Within HSE06+BSE, Sc₂KRbS₄ (P6̄m2) is found to have a lowest direct exciton binding energy of 0.591 eV, a lowest optically allowed excitonic transition energy of 3.044 eV and a 589 nm refractive index with excitonic contributions included of 2.628.
PdSrF₆ (Fm3̄m) was studied in PBEsol, where its mean atomic volume equals 20 Å³/atom.
ZrPd6Zn (P4/mmm) was studied in r2SCAN, where its vF (rms) equals 4.16 10⁵ m/s, its a-axis plasma frequency equals 3.79 eV, its plasma frequency along the b axis equals 3.79 eV and its unscreened plasma frequency along c equals 4.22 eV.
Within r2SCAN+rVV10, AlInHgTe₂Se₂ (P1) is found to have a mean net atomic charge of Hg from Bader analysis of 0.28 e, a mean net atomic charge of In from Bader analysis of 0.97 e, a mean net atomic charge of Al from Bader analysis of 2.10 e, a mean net atomic charge of Te from Bader analysis of -0.70 e and a mean net atomic charge of Se from Bader analysis of -0.97 e.
Ti4Zn3Al (Pmmm) was studied in r2SCAN, from the Fermi surface, where its average Drude plasma frequency equals 4.07 eV.
Rh₂CrFe₂LiO₈ (P4₃2₁2) was studied in r2SCAN+U, where its ρ equals 5.73 g cm⁻³ and its ΔE vs. competing phases equals 8 meV per atom.
ordered Mg₀.₂₅Zn₀.₇₅O (Cm) (T/K = 300) was studied in r2SCAN, where its frequency ω at which the normalized cumulative κL of 100 nm grains reaches 50% equals 99 cm^-1 and its frequency ω at which the normalized cumulative κL of 100 nm grains reaches 90% equals 210 cm^-1.
Within r2SCAN+rVV10, Ta (110) [Im3̄m]/Ga₂O₃ (011̄2) [R3̄c], coincidence cell 2 (remark: this method failed a lab check: work of separation) is found to have a work of separation W_sep of 3.34 J m-2.
Within r2SCAN+rVV10, Rb2CePaSe4 (P2/m) is found to have a total magnetic moment per atom of 0.4 Bohr magnetons per atom.
Ba3Sb2O (Pbam) was studied in r2SCAN+rVV10, where its bulk modulus B equals 36 GPa.
Within r2SCAN+rVV10, Bi₂InAg (P4/mmm) is found to have a Vzz at the Ag nucleus of -1.25 ×10²¹ V/m², an EFG asymmetry parameter η at the Ag site of 0.00, a Vzz at the In nucleus of 0.47 ×10²¹ V/m², an EFG asymmetry parameter η at the In site of 0.00, a magnitude of the In quadrupole coupling constant of 8.81 MHz and a highest In NQR frequency of 1.47 MHz.
A neutral hafnium vacancy defect (v_Hf) (next to 12 Fe, 3 Hf and 1 Ta) in Fe₈TaZrHf₂ (P3m1) (supercell of 36 atoms) was studied in r2SCAN, where its average outward relaxation of the first-neighbor shell around the defect equals -0.041 Å and its largest displacement of a host atom equals 0.273 Å.
Within r2SCAN, Sn₂Mg₂Y (P4/mmm) is found to have a bulk modulus B of 56 GPa.
YbKFr₂I₆ (Fm3̄m) was studied in r2SCAN+rVV10, where its calculated energy band gap equals 0.1 eV.
Gd(NO3)(OH)2 (P21) was studied in r2SCAN+rVV10, where its mean atomic volume equals 10 Å³/atom. Measurements on it find a volume of 10.11 Å³/atom (296 K, diffraction).
Pd₃NiK₃O₈ (C2/m) was studied in r2SCAN+U, where its splitting between the top valence band and the next same-spin band equals 0.10 eV.
Within r2SCAN, TiBaO₃ (P2₁/m) is found to have a mean atomic volume of 19 Å³/atom. When TiBaO3 (R3m) is measured, the volume is 12.84 Å³/atom (diffraction).
Au (001) on a ZnF₂ (110) substrate was studied in r2SCAN+rVV10 (remark: this method failed a lab check: a work of adhesion's change between two substrates), where its work of separation W_sep equals 0.550 J m-2, its metal–substrate work of adhesion Wa (not exceeding 2σ_metal) equals 0.553 J m-2 and its contact angle θ equals 127 °.
spinel Fe₂ZnO₄ was studied in BEEF-vdW, where its bulk modulus B equals 149 GPa. In experiments on it, the bulk modulus is 166 GPa (normal spinel, powder).
Si₂N₂O (010) [Cmc2₁]/CdTe (100) [F4̄3m] was studied in r2SCAN+rVV10 with HSE06 band edges, where its Ev(Si₂N₂O) - Ev(CdTe) equals -1.60 eV and its Ec(Si₂N₂O) - Ec(CdTe) equals 3.76 eV.
Within PBEsol, roquesite (InCuS₂) (under uniaxial strain of +1% in the [100] direction) is found to have a mean atomic volume of 21 Å³/atom. As measured, unstrained InCuS2 (I-42d) has a volume of 21.20 Å³/atom (diffraction).
Ga₂PdBr₈ (C2/m) was studied in r2SCAN+rVV10, where its Vzz at the Ga nucleus equals 7.30 ×10²¹ V/m², its EFG asymmetry parameter η at the Ga site equals 0.81, its magnitude of the Ga quadrupole coupling constant equals 30.2 MHz and its highest Ga NQR frequency equals 16.7 MHz.
Within r2SCAN, Ti3WC4 (P63/mmc) is found to have a mean atomic volume of 10 Å³/atom.
Within r2SCAN+rVV10 with HSE06 band edges, MgTiO₃ (101̄4) [R3̄]/InP (110) [F4̄3m] is found to have an Ev(MgTiO₃) - Ev(InP) of -3.28 eV and an Ec(MgTiO₃) - Ec(InP) of 0.61 eV.